{"formula": "Cs2SnCl2At2", "sg": "I4/mmm, No. 139", "xc": "HSE", "cell volume per atom [A^3/atom]": 45.1}
{"formula": "Ba2Sr4TiO8", "sg": "I4/mmm, No. 139", "xc": "MACE-MPA-0 (machine-learned potential)", "cell volume per atom [A^3/atom]": 18.5}
{"formula": "Heusler Co2MnSb", "xc": "r²SCAN", "cell volume per atom [A^3/atom]": 13.3}
{"formula": "Sr2Pd4In3Sn", "sg": "P-4m2, No. 115", "xc": "r²SCAN", "cell volume per atom [A^3/atom]": 23.5}
{"formula": "Fe4N", "sg": "I4/mmm", "xc": "r²SCAN", "cell volume per atom [A^3/atom]": 10.7, "measured": "Fe4N (P-43m): volume 10.89 Å³/atom (diffraction)"}
{"formula": "YTa3O9", "sg": "P2_1/m, No. 11", "xc": "MS2", "cell volume per atom [A^3/atom]": 12.3}
{"formula": "CB4Cl6O", "sg": "R3m", "case": "at 1 GPa", "xc": "HSE06+D3", "cell volume per atom [A^3/atom]": 20.6, "measured": "CB4Cl6O (R3m) at ambient pressure: volume 22.69 Å³/atom (292 K, diffraction)"}
{"formula": "Be3N2", "sg": "Pn-3m, No. 224", "case": "spin-restricted", "xc": "r²SCAN", "cell volume per atom [A^3/atom]": 6.7, "measured": "Be3N2 (Ia-3): volume 6.75 Å³/atom (diffraction)"}
{"formula": "La2ZnGe2", "sg": "C2/m, No. 12", "xc": "r²SCAN", "cell volume per atom [A^3/atom]": 24.9}
{"formula": "SrAu2Ga", "sg": "R-3m", "xc": "HISS", "cell volume per atom [A^3/atom]": 24.1}
{"formula": "CoZrRuO6", "sg": "P2_1/c, No. 14", "xc": "r²SCAN+U", "cell volume per atom [A^3/atom]": 10.5}
{"formula": "K2CdSnTeSeS2", "sg": "Cc, No. 9", "xc": "r²SCANh", "cell volume per atom [A^3/atom]": 32.0}